First-principles data

formula  space group  system  measured  theory  remark  result
amorphous Sn71In29 oxide  -  -  -  r²SCAN+rVV10  a learned potential made the glass  gravimetric density 6.746 g/cm^3; elastic modulus 127 GPa; average number of nearest neighbors per cation 5.90; mean bond length ⟨d⟩ 2.097 angstrom; formation energy -1.76 eV per atom
CsI4  P21/c  (001)-oriented surface, 5.1 Å thick film  -  HSE06  -  surface IP 6.42 eV
Ba5Zn2Sn  I4/mcm  -  -  r²SCAN  -  density of states at the Fermi level 0.67 per eV per atom
ScNiPt4Ga2  P4/mmm  -  -  r²SCAN  -  average net Bader charge per Sc atom 1.66 e; average net Bader charge per Ni atom 0.27 e; average net Bader charge per Pt atom -0.82 e; average net Bader charge per Ga atom 0.68 e
ordered PbMo0.5W0.5O4  I-4  -  -  r²SCAN  -  E_f -2.05 eV per atom
Nb4Pt  C2/m  -  -  r²SCAN  -  unscreened intraband plasma energy 4.92 eV; lowest unscreened intraband plasma energy over electric-field directions 4.72 eV; position of the lowest plasmon resonance 12.29 eV; −ε1/ε2 at 633 nm 0.29; total solar absorptance of an opaque surface 31 %; visible light transmittance of a 10 nm film 14 %
Eu on Cd2SeTe(001)  -  -  -  r²SCAN with HSE06 band edges  this method failed a lab check: a barrier's change between two contacts on one III–V crystal; this method failed a lab check: a barrier's change between two nitrides or other such compounds on Si or Ge  n-type barrier height -0.530 eV; p-type barrier height 1.63 eV
BaMgO2  Pnma  -  -  BEEF-vdW  -  calculated bandgap 3.45 eV
ordered TiAgIn0.5Ga0.5  P-6m2  -  -  PET-OMAD-S (machine-learned potential)  -  lowest optical phonon frequency at Γ (imaginary shown as negative) 33.36 1/cm
C5Si3  Pm  -  -  r²SCAN  without LO-TO splitting  top zone-centre optical mode 984 1/cm
ordered Ta0.5Nb0.5As0.5P0.5  Pc  ε_biax = +1.5% in the (010) plane  -  SevenNet-l3i5 (machine-learned potential)  -  lowest optical phonon frequency at Γ (imaginary shown as negative) 93.10 1/cm
forsterite (Mg2SiO4)  -  -  -  PBE  -  stiffness matrix element C33 298 GPa; stiffness matrix element C44 73.0 GPa; stiffness matrix element C66 59.1 GPa
Mn2Nb2O7  C2/m  -  -  r²SCAN+U  -  band gap pressure coefficient -51.1 meV/GPa; calculated volume deformation potential of the band gap aV 4.79 eV; calculated change in the smallest direct energy gap per unit volumetric strain 3.93 eV; d(log moment)/d(log volume) 0.05; modulus of hydrostatic compression 93.7 GPa
Pt4Sb  Imma  -  -  r²SCAN  -  color coordinate L* 82; a* value 1; CIELAB b* 1; C* 2
Ba2Ag  I4/mmm  -  -  HSE06  -  E_f -0.16 eV per atom
Sn2Sb2Te5  P-3m1  -  -  r²SCAN+rVV10  -  E_f -0.20 eV per atom
AlSiAsSe  P3m1  -  -  r²SCAN+rVV10  -  E_hull 90 meV/atom; energy of cohesion 4.05 eV per atom; volumetric mass density 3.61 g/cm^3
K3AmAs2S8  C2/c  -  -  r²SCAN+rVV10  -  magnitude of the Am spin magnetic moment with spin-orbit coupling 5.66 μ_B; total spin magnetization with SOC 5.84 μB per formula unit
CuScHfS4  Imma  electrons  -  HSE06 with spin–orbit coupling  -  maximum S²σ/τ at 300 K 2.8 ×10¹⁰ W/(m K² s); maximum S²σ/τ at 600 K 12 ×10¹⁰ W/(m K² s); maximum S²σ/τ at 900 K 28 ×10¹⁰ W/(m K² s)
Ni5O8  R-3m  at 600 kelvin  -  r²SCAN+U  -  median speed of heat-carrying phonons along the lowest-κ direction 2.5 km/s; median lifetime of heat-carrying phonons along the direction of lowest thermal conductivity 15 ps
Cs2RaZn3F12  R-3m  -  -  r²SCAN  -  transport spin polarisation -100 %
AgBSe2  C2/c  -  -  r²SCAN  -  bulk elastic modulus 47 GPa
FeCo4Ir15  P4/mmm  -  -  r²SCAN  -  density of states at the Fermi level 0.89 per eV per atom
t-Se  -  sheared by +2.25% between the [0001] and [1-100] axes  unstrained Se (P3221): smallest direct gap 1.95 eV (at an unstated temperature)  HSE06+D3  -  calculated min. direct gap 2.353 eV; energy relative to the unstrained structure 0.575 meV/atom; shearing stress 0.299 GPa